Computed values

We ran r2SCAN+SOC on electrons in the conduction band of CdAlSbTe [No. 160] and found that its Seebeck coefficient S at T = 300 K and doping concentration 1e+18 cm⁻³ is -210 μV/K, its Seebeck coefficient S at T = 300 K and doping concentration 1e+19 cm⁻³ is -86 μV/K and its Seebeck coefficient S at T = 300 K and doping concentration 1e+20 cm⁻³ is -91 μV/K. We ran DFT-r2SCAN on Ca3Ti2O7 [No. 36] and found that its mean atomic volume is 12.0 Å3/atom. When damiaoite (PtIn2) is calculated with DFT-HSE06, the mean atomic volume is 21.9 Å3/atom. In the lab, it shows a volume of 21.37 Å³/atom (diffraction). We ran r2SCAN+rVV10 on Cs2LaPrS4 [No. 10] and found that its enthalpy of formation is -2.16 eV/atom. We ran r2SCAN+rVV10 on amorphous Al43B31Si18Ba8 oxynitride with 34% N (remark: a learned potential made the glass) and found that its harmonic heat capacity at 100 K is 0.223 J/g·K, its harmonic heat capacity at 150 K is 0.359 J/g·K, its harmonic heat capacity at 200 K is 0.480 J/g·K, its harmonic heat capacity at 250 K is 0.584 J/g·K, its harmonic heat capacity at 300 K is 0.670 J/g·K and its harmonic heat capacity at 400 K is 0.799 J/g·K. When VPd2NiGe2 [No. 115] is calculated with PBEsol+DMFT, the maximum long-time d-shell magnetic moment in the paramagnetic phase is 1.725 μ_B and the largest unscreened (instantaneous) d-shell local moment is 2.458 μ_B. We ran DFT-HSE06 on Ca2Co2O5 [No. 57] and found that its maximum absolute local magnetic moment on Co (atomic-sphere integration) is 2.84 μ_B and its maximum absolute local magnetic moment on O (atomic-sphere integration) is 0.28 μ_B. We ran r2SCAN+SOC on p-type carriers in Sb2Te3 [No. 164] (remark: The undoped crystal's own electrons and holes change the coefficient by 10 μV/K or more up to 10¹⁸ per cm³ at 300 K, up to 10¹⁹ at 600 K and up to 10²⁰ at 900 K, and the second set's often at heavier doping and lower temperature too. Those values hang on the gap, and on giving electrons and holes the same relaxation time. r2SCAN usually makes a gap too narrow. HSE06 gives these bands a gap of 0.16 eV) and found that its Seebeck coefficient S at T = 300 K and doping concentration 1e+18 cm⁻³ is 123 μV/K, its Seebeck coefficient S at T = 300 K and doping concentration 1e+19 cm⁻³ is 116 μV/K, its Seebeck coefficient S at T = 300 K and doping concentration 1e+20 cm⁻³ is 105 μV/K and its Seebeck coefficient S at T = 300 K and doping concentration 1e+21 cm⁻³ is 52 μV/K. We ran MACE-MPA-0 (machine-learned potential) on hexagonal PtSn and found that its compression modulus is 123 GPa. When La4SiBiTe2 [No. 10] is calculated with r2SCAN+rVV10, the volume-normalised absorption cross-section of a small spherical particle in water over 400–700 nm is 12 μm²/μm³ and the volume-normalised absorption cross-section of a small spherical particle in water over 700–1350 nm is 5.0 μm²/μm³. When LaIrGa2 [No. 11] is calculated with DFT-r2SCAN, the stiffness coefficient c46 is -3.8 GPa. We ran r2SCAN+rVV10 on Sr2IrCu [No. 160] and found that its ⟨ε_2^inter⟩ (800–2500 nm) is 29.